compound, space group, case, theory, computed widest gap in the density of states around EF [eV], computed ε(lowest unoccupied) − ε(highest occupied) [eV], lab value
Lu₂SiO₅, P2₁/c, "Cu_Si center, substituted fraction x = 1/4", TASK, 5.045, 0.522, undoped Lu2SiO5 (C2/c): optical gap 6.6 eV (8 K)
Y₂SSe₂, Cmcm, -, HSE06 hybrid DFT, 1.296, 1.296, -